DFT results

r2SCAN+D3(BJ) gives C2H8IN (C2/m) a volume per atom of 11 A^3/atom.

SevenNet-0 (machine-learned potential) gives Cu4HgS5 (I-4) a volume per atom of 19 A^3/atom.

DFT (PBEsol) predicts that PtIr (R-3m) has a volume per atom of 15 A^3/atom.

r2SCAN meta-GGA predicts that Rh7V3O20 (Cmmm) has a volume per atom of 10 A^3/atom.

DFT (PBEsol) gives TiS (P63/mmc) (-1.2% uniaxial strain along [1-100]) a volume per atom of 14 A^3/atom. Experimentally, unstrained TiS (P63/mmc) has a volume of 15.18 Å³/atom (diffraction).

CHGNet 0.3.0 (machine-learned potential) gives PdHfSb (P-62m) a volume per atom of 19 A^3/atom.

r2SCAN meta-GGA predicts that Mg3SeO2 (Cmc21) has a volume per atom of 15 A^3/atom.

r2SCAN meta-GGA predicts that Ni7P3 (R-3) has a volume per atom of 11 A^3/atom.

r2SCAN meta-GGA gives ScAsO3 (Pnma) a volume per atom of 12 A^3/atom.

MACE-MPA-0 (machine-learned potential) gives Al3ScN4 (Amm2) (at 8 GPa) a volume per atom of 11 A^3/atom.

r2SCAN meta-GGA predicts that Li2MgTi9O20 (Pm) has a volume per atom of 11 A^3/atom.

r2SCAN meta-GGA gives rock-salt magnesium selenide a volume per atom of 20 A^3/atom.

PET-OMAD-S (machine-learned potential) predicts that AlNb4 (Fmmm) (+0.75% uniaxial strain along [001]) has a volume per atom of 17 A^3/atom.

rMS-RPBEl predicts that Au3Ge (Imm2) has a volume per atom of 18 A^3/atom.

HSE06 hybrid DFT predicts that Ni2YbSi2 (I4/mmm) (+1.5% biaxial strain in the (100) plane) has a volume per atom of 15 A^3/atom.

r2SCAN meta-GGA predicts that In2Ir2RhMgY3 (Amm2) has a volume per atom of 21 A^3/atom.

r2SCAN+rVV10 predicts that Sn4Se3S (R-3m) has a volume per atom of 28 A^3/atom.

LAK gives Al3NPAs (Imm2) (+1% uniaxial strain along [010]) a volume per atom of 17 A^3/atom.

r2SCAN meta-GGA predicts that Y2AsSe (P4/mmm) has a volume per atom of 24 A^3/atom.

DFT (PBEsol) gives AlGaSc2 (Fm-3m) a volume per atom of 18 A^3/atom.

HSE06 hybrid DFT gives Cr4Ga (I4/m) a volume per atom of 12 A^3/atom.

r2SCAN meta-GGA gives VTiB3 (Cmcm) a volume per atom of 9 A^3/atom.

r2SCAN+rVV10 gives UInSr2S6 (R3) a volume per atom of 25 A^3/atom.

SevenNet-l3i5 (machine-learned potential) gives BiCoRh2 (I4/mmm) a volume per atom of 16 A^3/atom.